formula & space group & functional & remark & bulk over shear modulus & longitudinal sound speed [km/s] & transverse sound speed [km/s] & mean sound speed [km/s] & Debye temperature [K] & minimum lattice thermal conductivity [W/(m K)] & experiment \\
\hline
NiInGaF6 & P312 & r²SCAN+U & - & 2.93 & 3.88 & 1.88 & 2.11 & 251 & 0.68 & - \\
UTl3S4 & Cmmm & r²SCAN+rVV10 & - & 1.98 & 2.96 & 1.63 & 1.81 & 178 & 0.38 & - \\
ZrNb$_{3}$Ga$_{2}$C$_{2}$ & P3m1 & r2SCAN & metallic, and in good metals electrons carry most of the heat & 1.63 & 6.57 & 3.82 & 4.24 & 512 & 1.3 & - \\
Zr3FeAl3Sn2 & P-62m & r2SCAN & metallic, and in good metals electrons carry most of the heat & 1.74 & 5.51 & 3.14 & 3.49 & 389 & 0.92 & - \\
CaFe2O4-type BaGd$_{2}$O$_{4}$ & - & r2SCAN & - & 2.03 & 5.05 & 2.75 & 3.07 & 362 & 0.92 & - \\
LaHfNbIr$_{2}$ & I$\bar{4}$m2 & r2SCAN & metallic, and in good metals electrons carry most of the heat & 3.20 & 4.16 & 1.95 & 2.20 & 235 & 0.58 & - \\
C$_{11}$H$_{14}$N$_{2}$O$_{4}$ & P2$_{1}$ & r²SCAN+rVV10 & - & 2.29 & 3.93 & 2.06 & 2.31 & 336 & 1.1 & - \\
ZrSn$_{3}$ & Cmcm & r2SCAN & metallic, and in good metals electrons carry most of the heat & 1.88 & 4.21 & 2.35 & 2.62 & 269 & 0.59 & - \\
Ba$_{3}$Mg$_{2}$Zn$_{4}$ & C2/m & r2SCAN & metallic, and in good metals electrons carry most of the heat & 2.95 & 2.88 & 1.39 & 1.56 & 149 & 0.32 & - \\
AgCuCrF6 & C2/c & r²SCAN+U & - & 3.06 & 4.00 & 1.91 & 2.15 & 267 & 0.76 & - \\
Dy3CuGeSe7 & P63 & r2SCAN & - & 2.08 & 3.65 & 1.98 & 2.20 & 230 & 0.52 & - \\
Sc6PtAg5 & Immm & r2SCAN & metallic, and in good metals electrons carry most of the heat & 2.74 & 4.50 & 2.23 & 2.50 & 277 & 0.69 & - \\
Mg$_{2}$Ga$_{2}$Se$_{3}$S$_{2}$ & P$\bar{3}$m1 & r²SCAN+rVV10 & - & 1.72 & 4.25 & 2.43 & 2.70 & 287 & 0.65 & - \\
Ca$_{2}$RuSi$_{2}$ & C2/m & r2SCAN & metallic, and in good metals electrons carry most of the heat & 1.45 & 5.74 & 3.44 & 3.81 & 412 & 0.93 & - \\
Sc$_{6}$ZnAl$_{5}$ & Cmmm & r2SCAN & metallic, and in good metals electrons carry most of the heat & 1.76 & 6.51 & 3.70 & 4.11 & 458 & 1.1 & - \\
MgV$_{2}$O$_{5}$ & Cmcm & r²SCAN+U & - & 2.66 & 7.00 & 3.50 & 3.93 & 502 & 1.4 & - \\
BaMn$_{2}$Bi$_{2}$ & I4/mmm & r²SCAN+rVV10 & - & 2.05 & 2.95 & 1.60 & 1.79 & 172 & 0.36 & Debye temperature 165 K (ThCr2Si2-type tetragonal, single crystal, calorimetric, relaxation calorimetry) \\
Ba$_{5}$In$_{3}$Ga$_{2}$Sn & P$\bar{6}$m2 & r2SCAN & metallic, and in good metals electrons carry most of the heat & 1.65 & 3.15 & 1.82 & 2.03 & 186 & 0.36 & - \\
HfZn2In & P4/mmm & r2SCAN & metallic, and in good metals electrons carry most of the heat & 1.64 & 4.41 & 2.55 & 2.83 & 324 & 0.78 & - \\
Nb$_{4}$GaC$_{2}$S & P$\bar{6}$m2 & r2SCAN & metallic, and in good metals electrons carry most of the heat & 1.74 & 6.80 & 3.88 & 4.31 & 531 & 1.4 & - \\
FeIr$_{5}$In$_{4}$ & P4/mmm & r2SCAN & metallic, and in good metals electrons carry most of the heat & 2.97 & 4.43 & 2.14 & 2.40 & 283 & 0.76 & - \\
ScAsO$_{3}$ & R3m & r2SCAN & - & 2.86 & 5.97 & 2.92 & 3.27 & 399 & 1.1 & - \\
Sc$_{2}$RhIrGa$_{4}$ & Amm2 & r2SCAN & metallic, and in good metals electrons carry most of the heat & 3.55 & 4.60 & 2.08 & 2.35 & 274 & 0.75 & - \\
YMg5Pd2 & Immm & r2SCAN & metallic, and in good metals electrons carry most of the heat & 2.64 & 4.72 & 2.37 & 2.65 & 286 & 0.69 & - \\
SrIn3Al & I4mm & r2SCAN & metallic, and in good metals electrons carry most of the heat & 2.57 & 3.52 & 1.78 & 2.00 & 198 & 0.44 & - \\
Zr$_{2}$VTe$_{4}$ & C2/m & r²SCAN+rVV10 & metallic, and in good metals electrons carry most of the heat & 1.47 & 4.02 & 2.40 & 2.66 & 267 & 0.56 & - \\
TaCoRh & P63/mmc & r2SCAN & metallic, and in good metals electrons carry most of the heat & 2.44 & 5.30 & 2.73 & 3.05 & 379 & 1.0 & - \\
Ba2SrSi6 & P6/mmm & r2SCAN & metallic, and in good metals electrons carry most of the heat & 3.55 & 4.33 & 1.96 & 2.21 & 227 & 0.55 & - \\
Ca$_{2}$InGaO$_{5}$ & Cmc2$_{1}$ & r2SCAN & - & 1.98 & 6.52 & 3.58 & 3.99 & 507 & 1.4 & - \\
Ca$_{2}$Ni$_{3}$Rh & R$\bar{3}$m & r2SCAN & metallic, and in good metals electrons carry most of the heat & 2.21 & 5.28 & 2.81 & 3.14 & 374 & 0.97 & - \\
YAgSe$_{2}$ & P2$_{1}$2$_{1}$2$_{1}$ & r2SCAN & - & 2.35 & 3.89 & 2.02 & 2.26 & 231 & 0.52 & - \\
Hf6Ga2As & P-62m & r2SCAN & metallic, and in good metals electrons carry most of the heat & 1.74 & 4.42 & 2.52 & 2.80 & 310 & 0.73 & - \\